{"compound": "Zn2AlPN4", "space_group": "No. 7", "method": "r2SCAN+rVV10", "calculated energy gap [eV]": 3.62}
{"compound": "cubic perovskite KNbO3", "experiment": "KNbO3 (P4mm): volume = 12.98 Å³/atom (diffraction)", "method": "GGA-PBEsol", "volume [A^3/atom]": 12.6}
{"compound": "CaZnO2", "space_group": "Pmmn", "system": "-1.2% biaxial strain in the (001) plane", "method": "GGA-PBEsol", "distance from Zn to its farthest first-shell neighbor [Å]": 2.303, "perpendicular strain ε⊥ along the (001) normal [%]": 0.843}
{"compound": "ErZnAsO", "space_group": "P4/nmm", "method": "r²SCAN", "ΔHf [eV per atom]": -2.06}
{"compound": "HfSnS4", "space_group": "No. 156", "method": "rVV10", "volume [A^3/atom]": 23.4}
{"compound": "BaSrCa2Zn2N4", "space_group": "No. 38", "method": "AM05", "hole effective mass (harmonic mean over directions) [m_e]": 0.691, "E_mix (ref. SrCaZnN2 and BaCaZnN2, both I4mm) [meV per atom]": 11.13}
{"compound": "CdGa2SnAs4", "space_group": "No. 121", "system": "p-type transport", "method": "HSE06 + spin-orbit coupling", "600 K Seebeck coefficient when doped to 1e+18 carriers per cubic centimeter [μV/K]": 531, "600 K Seebeck coefficient when doped to 1e+19 carriers per cubic centimeter [μV/K]": 343, "600 K Seebeck coefficient when doped to 1e+20 carriers per cubic centimeter [μV/K]": 178, "600 K Seebeck coefficient when doped to 1e+21 carriers per cubic centimeter [μV/K]": 75}
{"compound": "ScCmO4", "space_group": "No. 123", "method": "r²SCAN", "Bader volume averaged over Sc sites [Å3]": 8.4, "mean Bader volume per curium atom [Å3]": 14.0, "Bader volume averaged over O sites [Å3]": 11.9}
{"compound": "NbV2Mn3", "space_group": "No. 123", "method": "r²SCAN", "C_abs/V of a small sphere in water (400–700 nm) [μm²/μm³]": 11, "C_abs/V of a small sphere in water (700–1350 nm) [μm²/μm³]": 3.3}
{"compound": "cubic PbS(110)/tetragonal CuAlSe2(101)", "method": "r2SCAN+rVV10 with HSE06 band edges", "hole barrier from the film into the substrate [eV]": 0.146, "electron barrier from the substrate into the film [eV]": -1.72}
{"compound": "La3Bi2Te", "space_group": "No. 71", "method": "r2SCAN+rVV10", "ρ_calc [g/cc]": 7.51, "formation energy with respect to competing phases [meV per atom]": -1, "crystal binding energy relative to isolated atoms [eV per atom]": 4.89, "density of states at the Fermi level [per eV per atom]": 0.36}
{"compound": "RuAl3", "space_group": "P42/mnm", "method": "HSE", "calculated energy gap [eV]": 0.52}
{"compound": "NpRhIr2B2", "space_group": "Cmmm", "method": "r²SCAN", "worst-axis resistivity scaling figure of merit ρ0 × λ [×10⁻¹⁶ Ω m²]": 28.9, "current spin polarization [%]": -9}
{"compound": "Y4Al2O", "space_group": "No. 139", "method": "r²SCAN", "hyperbolic bandwidth [eV]": 0.00, "mean ε2 over 800–2500 nm (interband only, no Drude term)": 33}
{"compound": "Pb6ZnS2Se5", "space_group": "R3m", "method": "r2SCAN+SOC", "remark": "doubtful: it includes the strain energy of another functional's geometry", "ΔHf [eV per atom]": -0.45}
{"compound": "Y2O2(O2)", "space_group": "No. 12", "method": "r²SCAN", "modulus of rigidity [GPa]": 48.8, "Young's modulus [GPa]": 132, "Poisson ratio": 0.35, "ρ_calc [g/cc]": 5.20, "incompressibility K [GPa]": 142, "universal anisotropy index (5G_V/GR + KV/KR − 6)": 6.6}